Crystal, Symmetry, Case, Method, Remark, Result, experimental value
Ru3AlSn4, P-4n2, no spin, r²SCAN+rVV10, -, E_f -0.22 eV per atom, -
CsAuSe3, C2/c, at 300 K, r²SCAN+rVV10, -, κ_L along a in a single 100 nm grain 0.74 W m-1 K-1; κ_L along b in a single 100 nm grain 0.32 W m-1 K-1; lattice contribution to the thermal conductivity along c within one grain of size 100 nm 0.54 W m-1 K-1, -
HfNb2Mo8, C2/m, "(110)-oriented surface, 9.3 Å film", DFT-HSE06, -, E_vac − E_F 3.64 eV, -
GdAg2InO4, P-3m1, -, DFT-r2SCAN, -, separation of the two highest valence bands in the VBM spin channel 0.00 eV, -
Ag2RuBr6, R-3, -, r²SCAN+rVV10, -, cell volume per atom 26.0 Å³/atom, -
C18Br6, Fdd2, -, HSE06+D3(BJ), -, minimum optical phonon frequency ω_min at the Γ point (imaginary modes negative) 14.19 cm⁻¹, -
Rb3Ca2UO6, C2/m, -, r²SCAN+U, -, d_NN(U–O) 2.18 Å; d_NN(Ca–O) 2.41 Å; d_NN(Rb–O) 2.85 Å, -
La4Zn2GaAl, R-3m, -, DFT-r2SCAN, -, partial DOS of La 5d states at E_F per eV and La atom 1.23; partial DOS of La 4f states at E_F per eV and La atom 0.12; partial DOS of Zn 3d states at E_F per eV and Zn atom 0.013; partial DOS of Ga 4s states at E_F per eV and Ga atom 0.040; partial DOS of Ga 4p states at E_F per eV and Ga atom 0.49; partial DOS of Al 3p states at E_F per eV and Al atom 0.44, -
K2PdSe2, Immm, "(001) surface, ending in K over PdSe2, from the bulk band edges", r²SCAN+rVV10, -, E_vac − E_VBM 2.56 eV, -
YPO, Pnma, -, DFT-r2SCAN, -, mean atoms-in-molecules (AIM) charge on Y 2.03 e; mean atoms-in-molecules (AIM) charge on P -0.57 e; mean atoms-in-molecules (AIM) charge on O -1.46 e, -
SrAg3Ga, I4mm, "(100)-oriented surface, 4.7 Å film", MS-B86bl, doubtful: it includes the strain energy of another functional's geometry, specific surface energy 0.67 J/m^2, -
Ba2LaCo2TaO8, P2/m, -, r²SCAN+U, -, largest sphere-integrated spin magnetisation 2.46 μB, -
SrGe3S4, Pm, -, DFT-r2SCAN, -, average electron effective mass 0.33 m0, -
wurtzite GaN, P63mc, Zn on Ga's site next to a vacancy of Ga, DFT-HSE06, Zn_Ga–v_Ga can rearrange into a lower defect, spin magnetic moment in the -2 charge state 2 μB; spin magnetic moment in the -3 charge state 1 μB, -
B(11-20) [R-3m] grown on GaAs(110) [F-43m], -, -, r²SCAN+rVV10, -, interfacial work of separation 1.65 J/m^2; shortest film–substrate distance 1.98 Å; interface dipole potential step ΔV -0.752 eV, -
Si-wadeite (K2Si4O9), -, -, BEEF-vdW, -, E_f -2.62 eV per atom, "K2Si4O9 (triclinic, P-1): formation enthalpy -4315.8 kJ/mol (298 K)"
P-4m2 CdZnTe2(100) [zincblende (110)] on P63/mmc InGaO3(10-12), -, -, r²SCAN+rVV10 with HSE06 band edges, -, VBM of CdZnTe2 relative to InGaO3 3.02 eV; CBM of CdZnTe2 relative to InGaO3 1.25 eV, -
TlMnScF6, P312, -, r²SCAN+U, -, calculated bandgap energy 4.34 eV, -
LiAuCl4, C2/c, -, DFT-r2SCAN, -, stiffness coefficient c44 9.9 GPa; stiffness coefficient c55 6.1 GPa; stiffness coefficient c66 8.5 GPa; stiffness coefficient c15 4.1 GPa; stiffness coefficient c25 2.8 GPa; stiffness coefficient c35 1.3 GPa, -
orthorhombic-I ZrO2, -, +1.6% biaxial strain in the (001) plane, GW (G₀W₀@HSE06), -, calculated min. direct gap 5.745 eV, "unstrained ZrO2 (monoclinic, P21/c): smallest direct gap 5.3 eV (electron energy loss spectroscopy)"
C18H18O4, P-1, -, DFT-HSE06, -, calculated bandgap energy 3.90 eV, -
TaNiB2, Pnma, hole-type charge carriers, r²SCAN with spin–orbit coupling, "The undoped crystal's own electrons and holes change the coefficient by 10 μV/K or more up to 10²¹ per cm³ at 300 K, up to 10²¹ at 600 K and up to 10²¹ at 900 K, and the second set's often at heavier doping and lower temperature too. Those values hang on the overlap, and on giving electrons and holes the same relaxation time. r2SCAN can close a real gap. HSE06 gives these bands no gap", "Seebeck coefficient (1e+18 cm⁻³ doping, 600 K) 2 uV/K; Seebeck coefficient (1e+19 cm⁻³ doping, 600 K) 2 uV/K; Seebeck coefficient (1e+20 cm⁻³ doping, 600 K) 2 uV/K; Seebeck coefficient (1e+21 cm⁻³ doping, 600 K) 5 uV/K", -
VSb4O12, P1, -, r²SCAN+U, -, cell volume per atom 12.0 Å³/atom, -
GeSiS, P2, -, r²SCAN+rVV10, -, net spin moment 0.00 μB/atom, -
K2Pu3O8(SeO3)2, P-1, -, DFT-HSE06, -, calculated bandgap energy 2.66 eV, -
LiBrO3, P21, -, DFT-HSE06, -, calculated direct band gap 6.60 eV; calculated SOC-corrected band gap 6.41 eV, -
Sr2Ag4In3Ga, P-4m2, -, DFT-r2SCAN, -, ε_1 at 633 nm -16; imaginary permittivity ε″ at 633 nm 8.9, -
SrRh2As2, I4/mmm, -, DFT-r2SCAN, -, λ_e-ph 0.70; Σλ_ν/λ for the three lowest phonon branches (ν = 1–3) 52 %; SC transition temperature (Tc) 2.8 K; superconducting critical temperature T_c (anisotropic calculation) 3.2 K; critical temperature T_c estimated with McMillan's equation 3.1 K; critical temperature T_c estimated with the Allen–Dynes equation 3.3 K, -
PdCrSbO6, P42nm, -, r²SCAN+U, -, hydrostatic pressure coefficient of the energy gap 10.9 meV/GPa; calculated V(dE_g/dV) -2.41 eV; calculated direct-gap volume deformation potential a_V -2.41 eV; logarithmic volume derivative of the magnetic moment 0.17; bulk modulus of elasticity 222 GPa, -
Sc2Te3, Fddd, "Sc-site Hf, site 16g at 0.12 0.12 0.04, in the growth that favours it most", r²SCAN+rVV10 with HSE06 band edges, -, formation energy for E_F in the middle of the band gap -0.07 eV, -
CuAl3As2Se2, P-4m2, "Al-site vacancy, site 1d at 0 0 0.5, in the growth that favours it most", r²SCAN with HSE06 band edges, -, defect formation energy of the -3 charge state for E_F at the valence band edge 5.46 eV, -
Ni7Li5, Pmm2, -, WC, -, mean density of states in a window of roughly ±0.4 eV centred on E_F 1.028 states/eV per atom; electron spin polarization in an energy window around E_F -34.59 %; maximum site-projected spin moment 0.429 μB, -